Within SevenNet-0 (machine-learned potential), IrBaF6 [R-3m, #166] (+1.5% [11-20] uniaxial strain) is found to have a cell volume per atom of 15.6 Å³/atom. In the lab, unstrained IrBaF6 (R-3) shows a volume of 14.38 Å³/atom (293 K, diffraction).

Within DFT-HSE06, calcite (CaCO3) (8 GPa) is found to have a cell volume per atom of 11.4 Å³/atom. In the lab, CaCO3 (R-3c) at ambient pressure shows a volume of 12.22 Å³/atom (diffraction).